First-principles data

Crystal & Space group & Case & experiment & Functional & Volume per atom [A^3/atom] \\
\hline
USi2 & I41/amd & - & volume = 18.14 Å³/atom (diffraction) & revTPSS & 17.5 \\
P$_{3}$Ta$_{2}$ & P$\bar{6}$m2 & - & - & mBEEF & 16.6 \\
Cd3ZnS3Te & Pm & +1% biaxial strain in the (010) plane & - & r²SCAN & 26.3 \\
Rh$_{9}$Ti$_{2}$V & P4/mmm & - & - & r²SCAN & 13.8 \\